Calculations on perovskite KZnF₃ (space group #221) with r2SCAN yield an average Bader charge of K of 0.90 e, an average Bader charge of Zn of 1.52 e and an average Bader charge of F of -0.80 e. Calculations on Sc5NbGa6 (space group C2/m) with r2SCAN yield a logarithmic derivative of the magnetic moment with respect to volume of 1.24 and a hydrostatic bulk modulus of 90.1 GPa. In experiments on Sr2Cr3As2O2 (I4/mmm), the ordered moment is 2.68 μB (for Cr, neutron powder diffraction). Calculations on Sr₂Cr₃As₂O₂ (space group #5) with HSE06 yield a density of electronic states g(E) within roughly 0.4 eV on either side of the Fermi level of 0.222 states/eV per atom, a spin polarization near the Fermi level of 17.85 % and a largest on-site spin moment of 3.465 μB. Calculations on Ca₄NiAu₃ (space group #25) with PET-OMat-S (machine-learned potential) yield a min. optical phonon freq. at Γ (imag. as negative) of 40.28 cm⁻¹. With HSE06 with spin–orbit coupling, we obtain for conduction electrons in Ag₂HgGeSe₂S₂ (space group #42) a Seebeck coefficient at 600 K and a carrier concentration of 1e+18 cm⁻³ of -314 μV K⁻¹, a Seebeck coefficient at 600 K and a carrier concentration of 1e+19 cm⁻³ of -141 μV K⁻¹ and a Seebeck coefficient at 600 K and a carrier concentration of 1e+20 cm⁻³ of -48 μV K⁻¹. With optB88-vdW, we obtain for MnCo (space group #221) a density of electronic states g(E) within roughly 0.2 eV on either side of the Fermi level of 0.903 states/eV per atom, a mean Fermi speed of 3.299 10⁵ m/s, a spin polarization near the Fermi level of 79.76 % and a largest on-site spin moment of 2.797 μB. With r2SCAN, we obtain for Ca₂TiRh₅Si₂ (space group #127) a volume of 16.0 Å³/atom. With PET-OMAD-S (machine-learned potential), we obtain for HfPd₂Al (space group #123) a polycrystalline shear modulus in the Voigt-Reuss-Hill approximation of 42.98 GPa, an isotropic Young's modulus in the Voigt–Reuss–Hill (VRH) scheme of 117.9 GPa, a highest Gamma-point phonon wavenumber of the calculated cell of 280.2 cm⁻¹, a relative total energy (Fm3̄m phase taken as zero) of 48.41 meV atom⁻¹ and a Poisson's ratio (Voigt–Reuss–Hill average) of 0.371. With r²SCAN+rVV10, we obtain for Sn₂TiTe₆ (space group #12) a min. optical phonon freq. at Γ (imag. as negative) of 27.02 cm⁻¹. Calculations on TiRu₃O₈ (space group #71) with r2SCAN yield an average Bader charge of Ti of 2.34 e, an average Bader charge of Ru of 1.91 e and an average Bader charge of O of -1.01 e. With HSE06, we obtain for CsAuTe3 (space group C2/c) a calculated bandgap energy of 1.17 eV. Calculations on C16H12CoN8 (space group P-1) with r²SCAN+rVV10 yield an E_above_hull of 222 meV atom⁻¹, a cohesion energy of 5.21 eV atom⁻¹ and a density of 1.61 g/cm^3. Calculations on L10 PdPt with r2SCAN yield a DOS at the Fermi level of 1.62 per eV per atom. Calculations on the Cu₂MgSiSe₄ (110) [Pmn2₁]/hafnium oxide (101̄) [P2₁/c] heterointerface with r²SCAN+rVV10 with HSE06 band edges yield a valence-band edge of Cu₂MgSiSe₄ above that of HfO₂ of 2.80 eV and a conduction-band edge of Cu₂MgSiSe₄ above that of HfO₂ of -0.747 eV. Calculations on a Sr-site vacancy in Sr₃WN₄ (space group #31) (2a site at x = 0, y = 0.14, z = 0, growth conditions giving the lowest defect formation energy) with r²SCAN with HSE06 band edges yield a formation energy (EF = Eg/2) of 3.17 eV. With r²SCAN+rVV10, we obtain for K3Ba2US6 (space group C2/m) (at 600 K) an intragrain lattice thermal conductivity along a for a grain size of 100 nm of 0.84 W/mK, a phonon thermal conductivity in the b direction inside one 100 nm grain of 0.76 W/mK and a lattice thermal conductivity along the c axis within a single 100 nm grain of 0.54 W/mK. With r2SCAN, we obtain for PtSiSb (space group #14) an E_above_hull of 9 meV atom⁻¹, a cohesion energy of 4.81 eV atom⁻¹, a density of 9.68 g/cm^3 and a formation energy with SOC of -0.499 eV atom⁻¹. With r²SCAN+rVV10, we obtain for Fm-3m Pd(111) on Fd-3m Y2Ti2O7(110) (remark: this method failed a lab check: work of separation) an interface separation energy of 0.96 J m-2. Calculations on Ti5Te4 (space group I4/m) (-1% uniaxial strain along [110]) with PET-MAD-S 1.6 (machine-learned potential) yield an E(ε) − E(0) of 0.689 meV atom⁻¹ and a uniaxial stress (+ tensile, − compressive) of -1.064 GPa. Calculations on O vacancy in Ag2Zr(SeO3)2F2 (space group Cmce) (site 16g at 0.18 0.07 0.49) with DD-RSH-CAM (remark: further charges may be stable) yield a charge-state transition level (2+/1+) referenced to the VBM of 1.87 eV, a charge-state transition level (2+/1+) under the CBM of 3.67 eV, a charge-state transition level (1+/0) referenced to the VBM of 2.96 eV and a charge-state transition level (1+/0) under the CBM of 2.58 eV. With r²SCAN+rVV10, we obtain for AgInTeSe (space group #9) a root-mean-square displacement of silver atoms along a at 298 K of 0.202 Å, a root mean square displacement (RMSD) of Ag along the crystallographic b axis at 298 K of 0.200 Å, an rms thermal displacement of Ag atoms parallel to c at 298 K of 0.198 Å, a root-mean-square displacement of indium atoms along a at 298 K of 0.145 Å, a root mean square displacement (RMSD) of In along the crystallographic b axis at 298 K of 0.142 Å and an rms thermal displacement of In atoms parallel to c at 298 K of 0.141 Å. Calculations on Sr₂MnSn₂O₈ (space group #12) with r²SCAN+U yield a magnitude of e²qQ/h at the Mn site of 20.8 MHz, a highest ν_NQR(Mn) of 6.06 MHz, an electric field gradient (EFG) Vzz at tin nuclei of 10.3 ×10²¹ V/m² and a tin electric field gradient (EFG) asymmetry parameter of 0.53. Calculations on pseudocubic Si3P4 (space group P-43m) with r2SCAN yield a one-dimensional r.m.s. amplitude of vibration of silicon atoms at 0 K of 0.048 Å and a one-dimensional r.m.s. amplitude of vibration of phosphorus atoms at 0 K of 0.049 Å. With r²SCAN shifted to the HSE06 gap with spin–orbit coupling, we obtain for KCa₂NpO₆ (space group #146) a direct absorption edge (α = 1 μm⁻¹) of 2.98 eV, a calculated absorption onset energy minus bandgap of 0.03 eV, a direct absorption edge (α = 10 μm⁻¹) of 4.66 eV, an α_dir(589 nm) of 0.00 per μm and a maximum theoretical PV efficiency for a 0.5-micrometer-thick absorber (direct absorption only) of 4.0 %.